Calculated properties

DFT-r2SCAN gives CdSnCl6 (space group P312) a C13 of 25.32 GPa, a C33 of 64.81 GPa, a C44 of 15.23 GPa, a νH of 0.310, a polycrystalline longitudinal sound velocity of 3.894 km s⁻¹ and a transverse elastic wave velocity in the polycrystal of 2.045 km s⁻¹.

DFT-PBEsol gives AgInCl4 (space group I-4) (lattice parameters set to NaInCl4 values) a calculated E_gap of 1.89 eV.

DFT-r2SCAN gives V2CoAl (space group I4/mmm) a site-resolved magnetic moment (Co) of 0.98 Bohr magnetons.

DFT-HSE06 predicts that the Si 2p3/2 core level of Ag2ZnSiSe4 (space group I-4) has a BE relative to the VBM of 100.27 eV.

When LiO (P63/mmc) is measured, the optical gap is 3.0 eV (powder, 295 K, UV/Vis diffuse reflectance). DD-PBE0 gives hexagonal LiO (space group P63/mmc) a calculated minimum direct band gap of 5.850 eV.

DFT-r2SCAN gives RbAu(IO3)4 (space group C2) a frequency of the most intense Raman mode of 743 cm⁻¹, a percentage contribution of the strongest mode to the total integrated Raman intensity of 16, a scattering efficiency of the strongest Raman-active phonon of 820 ×10⁻⁹ per cm per sr, a sum of the scattering efficiencies of all Raman lines of 5000 ×10⁻⁹ per cm per sr and an average electronic dielectric constant of 3.93.

r2SCAN+U shifted to the HSE06 gap gives Sr3Co2NbO9 (space group C2) a refractive index at 589 nm for light polarized at 29° to a of 1.90, a refractive index at 589 nm for light polarized along b of 2.93 and a refractive index (589 nm, 29° from c) of 3.20.

DFT-r2SCAN predicts that Ca3Cu6Si2 (space group Im-3m) has an elastic modulus c11 of 136 GPa, an elastic modulus c12 of 53.6 GPa and an elastic modulus c44 of 49.6 GPa.